According to r2SCAN, CaY2InN (P4/mmm) has a theoretical band gap of 0.0 eV.
According to r²SCAN+D3(BJ), Li2CaMgBr6 (R3) has a mean electron effective mass of 0.35 electron masses.
According to r2SCAN, a (1 0 1)-oriented surface of TiVB3 (Cmcm) has a work function of 4.4 eV.
At the HSE06 level, the C_O–Vac_O pair in monoclinic Ga2O3 (remark: C_O–v_O(+6) may not be converged; the host may rearrange around C_O–v_O(+4); the host may rearrange around C_O–v_O(+6)) shows a transition level above valence band (+6/+4) of 1.65 eV and a transition level below conduction band (+6/+4) of 2.54 eV.
At the PBEsol level, BaSrSnO4 (Cmcm) shows a bulk modulus of 115 GPa.
According to r²SCAN+rVV10, C10H10ClFN2OS (P-1) has a quadrupole coupling size (S) of 33.7 MHz, a highest NQR line (S) of 18.6 MHz, a field gradient Vzz (Cl) of 34.7 ×10²¹ V/m², a field gradient's asymmetry (Cl) of 0.03, a quadrupole coupling size (Cl) of 68.5 MHz and a highest NQR line (Cl) of 34.3 MHz.
At the r²SCAN+rVV10 level, K7ZrP4 (Pmn2_1) shows a mean Bader charge (K) of 0.74 e, a mean Bader charge (Zr) of 1.72 e and a mean Bader charge (P) of -1.73 e.
At the r²SCAN with HSE06 band edges level, Nb vacancy in tetragonal YNbO4 (I41/a) shows a unpaired electrons (charge +2) of 1, a unpaired electrons (charge +1) of 2, a unpaired electrons (charge 0) of 1, a unpaired electrons (charge -1) of 2 and a unpaired electrons (charge -2) of 1.
At the r2SCAN level, Zr2BiS (R3m) shows a plasma frequency of 4.21 eV, a rms Fermi velocity of 4.90 ×10⁵ m/s, a resistivity times mean free path of 14.9 ×10⁻¹⁶ Ω m², a lowest plasma frequency of 3.96 eV, a highest plasma frequency of 4.33 eV and a resistivity times mean free path along best axis of 14.1 ×10⁻¹⁶ Ω m².
When LaAl2 (Fd-3m) is measured, the bulk modulus is 69 GPa. At the revPBE+D3 level, cubic Laves phase LaAl2 shows a bulk modulus of 74 GPa.
According to r2SCAN, a (1 0 1)-oriented surface of BaNi2P2 (I4/mmm) (outermost layer P, subsurface Ni) has a work function of 4.1 eV.
At the r2SCAN level, Sc2Co2Zn (Immm) shows a bulk modulus of 110 GPa.
At the r2SCAN level, Li2CuTaS4 (Pmn21) shows a volume of 21 Å³ per atom.
According to r²SCAN+rVV10, at 300 K with vibrations, K2LiAlAs2 (Ibam) has a volume at 300 K with vibrations by r2SCAN of 24.96 Å³ per atom.
According to r²SCAN+rVV10, Ti2SeS3 (R-3m) has an exfoliation energy of 18.4 meV/Å², an exfoliation energy of 63 meV/atom, an exfoliation energy from a better stacking of 21.2 meV/Å², a layer work function of 5.80 eV and a layer thickness between outermost nuclei of 3.18 Å.
At the PET-OMat-S (machine-learned potential) level, HfTiMoPt (P4mm) (remark: without LO-TO splitting) shows a highest zone-center phonon frequency of 264 cm⁻¹.
According to r2SCAN, Ca3La2Au2 (C2/m) has a field gradient's asymmetry (La) of 0.79, a quadrupole coupling size (La) of 29.5 MHz and a highest NQR line (La) of 5.89 MHz.
According to MACE-MPA-0 (machine-learned potential), Ti5WMn4 (P4/mmm) has a bulk modulus of 165 GPa.
According to r2SCAN, Ti2NbPd (P4/mmm) has an electrons per atom (filled shells, Ti 3d) of 2.8, a band centre from the Fermi level (filled shells, Ti 3d) of -1.55 eV, an electrons per atom (filled shells, Nb 4d) of 4.5, a band centre from the Fermi level (filled shells, Nb 4d) of -1.60 eV, an electrons per atom (filled shells, Pd 4d) of 9.2 and a band centre from the Fermi level (filled shells, Pd 4d) of -3.91 eV.
According to r²SCAN+U, gamma-Ti3O5 has a mean Bader basin volume (Ti) of 7.8 Å³ and a mean Bader basin volume (O) of 12.8 Å³.
According to r²SCAN+U, Li2CeMoF8 (P-1) has an electrons per atom (filled shells, Ce 5d) of 0.9, a band centre from the valence band top (filled shells, Ce 5d) of -6.04 eV, an electrons per atom (filled shells, Ce 4f) of 1.2, a band centre from the valence band top (filled shells, Ce 4f) of -0.32 eV, an electrons per atom (filled shells, Mo 4d) of 3.8 and a band centre from the valence band top (filled shells, Mo 4d) of -3.67 eV.
At the r2SCAN level, Mg5AsP7 (Cm) (remark: doubtful) shows a mean electronic relative permittivity of 10.75 and a long-wavelength refractive index (mean over directions) of 3.279.
At the r2SCAN level, ordered Hf0.8Zr0.2C (I4/m) shows an interband ε2 (0.5 eV) of 26, an interband ε2 (0.75 eV) of 30, an interband ε2 (1 eV) of 25, an interband ε2 (1.25 eV) of 20, an interband ε2 (1.5 eV) of 17 and an interband ε2 (2 eV) of 14.
At the r²SCANh level, Sr8CuSn7O24 (P-1) shows a net magnetic moment of 0.0 μB per atom.
According to r2SCAN, Nb9VO25 (I-4) (remark: signs depend on the cell's orientation) has a second-harmonic coefficient (d14) of -1.28 pm/V and a second-harmonic coefficient (d31) of -0.49 pm/V.
According to PET-OMAD-S+D3(BJ) (machine-learned potential), Mg3AlGaSe6 (R3m) (+3% uniaxial strain along [1-100], other dimensions held) has a lowest optical phonon at the zone centre (negative if imaginary) of 18.57 cm⁻¹.
According to r2SCAN, CrVO4-type TlPO4 has an electronic permittivity of 3.66, a refractive index of 1.91, a birefringence of 0.073, a reflectance below the gap of 0.098, an electronic polarisability of 8.84 Å³ per formula unit and a highest polar longitudinal frequency of 1139 cm-1.
According to r²SCAN+rVV10, LiTi3S6 (P-3m1) has a rms displacement along one axis at 0 K (Li) of 0.095 Å, a rms displacement along one axis at 0 K (Ti) of 0.049 Å and a rms displacement along one axis at 0 K (S) of 0.049 Å.
According to r2SCAN, Rh3TlSnS2 (R-3m) has an energy above hull of 0.0 meV/atom, a cohesive energy of 4.45 eV/atom, a density of 9.07 g/cm³ and a formation energy with spin-orbit coupling of -0.510 eV/atom.
When CuAl (C2/m) is measured, the volume is 14.03 Å³/atom (diffraction). At the r2SCAN level, CuAl (Pmmn) shows a volume of 13 Å³ per atom.
At the a switching path (energies and Berry phases in r²SCAN) level, Na6CuIn7Se14 (R3) shows an ideal switching field of 6.8 MV/cm.
According to r2SCAN, antimony-121 Mössbauer spectra of NiAs-type NiSb has an isomer shift against InSb (Sb) of 0.54 mm/s, a quadrupole coupling (Sb) of -3.88 mm/s, a field gradient Vzz (Sb) of 8.86 ×10²¹ V/m² and a field gradient's asymmetry (Sb) of 0.00.